HSE06 hybrid DFT gives ErAgW2O8 (C2/m, #12) an electronic permittivity of 4.22, a refractive index of 2.05, a birefringence of 0.098, a reflectance below the gap of 0.119 and an electronic polarisability of 18.5 Å³ per formula unit.

r2SCAN+U and HSE06 predicts that BiNi2InO6 (R3, #146) has an electronic permittivity of 5.22, an ionic permittivity of 6.61, a refractive index of 2.28, a birefringence of 0.065, a reflectance below the gap of 0.153 and an electronic polarisability of 16.2 Å³ per formula unit.

r2SCAN+U and HSE06 predicts that Mn(BF4)2 (Pnma, #62) (remark: has imaginary modes) has an electronic permittivity of 1.91, an ionic permittivity of 3.02, a refractive index of 1.38, a birefringence of 0.002, a reflectance below the gap of 0.026 and an electronic polarisability of 7.02 Å³ per formula unit.

r2SCAN+U and HSE06 predicts that CrTiSbO6 (P42nm, #102) has an electronic permittivity of 4.89, an ionic permittivity of 13.4, a refractive index of 2.21, a birefringence of 0.159, a reflectance below the gap of 0.142 and an electronic polarisability of 13.0 Å³ per formula unit.

r2SCAN meta-GGA gives MnP4 (Cc, #9) an electronic permittivity of 16.9, an ionic permittivity of 4.97, a refractive index of 4.11, a birefringence of 0.156, a reflectance below the gap of 0.370 and an electronic polarisability of 14.6 Å³ per formula unit.

HSE06 hybrid DFT gives CdZn4Se5 (P3m1, #156) an electronic permittivity of 6.01, a refractive index of 2.45, a birefringence of 0.038, a reflectance below the gap of 0.177 and an electronic polarisability of 35.7 Å³ per formula unit.

HSE06 hybrid DFT gives reznitskyite (CaMgVO4F) an electronic permittivity of 3.06, a refractive index of 1.75, a birefringence of 0.052, a reflectance below the gap of 0.074 and an electronic polarisability of 9.60 Å³ per formula unit.

r2SCAN meta-GGA predicts that TaMnCoGa (F-43m, #216) has an electronic permittivity of 35.1, an ionic permittivity of 22.9, a refractive index of 5.93, a birefringence of 0.000, a reflectance below the gap of 0.506 and an electronic polarisability of 11.2 Å³ per formula unit.

Measurements on Mg2GeO4 (Fd-3m) find a refractive index of 1.769 (powder, at 589 nm, grain immersion in white light). r2SCAN meta-GGA predicts that spinel Mg2GeO4 has an electronic permittivity of 3.17, an ionic permittivity of 4.86, a refractive index of 1.78, a birefringence of 0.000, a reflectance below the gap of 0.079 and an electronic polarisability of 7.03 Å³ per formula unit.

r2SCAN and r2SCAN+rVV10 gives C8H6CdCl2N4 (Cmcm, #63) (remark: has imaginary modes) an electronic permittivity of 3.17, an ionic permittivity of 1.53, a refractive index of 1.78, a birefringence of 0.374, a reflectance below the gap of 0.079 and an electronic polarisability of 25.1 Å³ per formula unit.

r2SCAN and r2SCAN+rVV10 gives Sn3GeSe4 (Pm, #6) an electronic permittivity of 14.7, an ionic permittivity of 13.9, a refractive index of 3.83, a birefringence of 0.268, a reflectance below the gap of 0.344 and an electronic polarisability of 41.2 Å³ per formula unit.

r2SCAN meta-GGA predicts that ZnGa2SiAs4 (I-42m, #121) has an electronic permittivity of 11.3, an ionic permittivity of 1.87, a refractive index of 3.36, a birefringence of 0.020, a reflectance below the gap of 0.293 and an electronic polarisability of 32.7 Å³ per formula unit.

HSE06 hybrid DFT predicts that BiMg2SbO6 (R3, #146) has an electronic permittivity of 4.27, a refractive index of 2.07, a birefringence of 0.003, a reflectance below the gap of 0.121 and an electronic polarisability of 15.1 Å³ per formula unit.

HSE06 hybrid DFT gives KZn(BH4)3 (R3, #146) an electronic permittivity of 2.22, a refractive index of 1.49, a birefringence of 0.074, a reflectance below the gap of 0.039 and an electronic polarisability of 13.4 Å³ per formula unit.

HSE06 hybrid DFT predicts that Ba12Cl5F19 (P-62m, #189) has an electronic permittivity of 2.54, a refractive index of 1.59, a birefringence of 0.009, a reflectance below the gap of 0.052 and an electronic polarisability of 59.3 Å³ per formula unit.

HSE06 hybrid DFT predicts that Ba2MoF8 (C2/m) has an electronic permittivity of 2.21, a refractive index of 1.49, a birefringence of 0.055, a reflectance below the gap of 0.038 and an electronic polarisability of 13.8 Å³ per formula unit.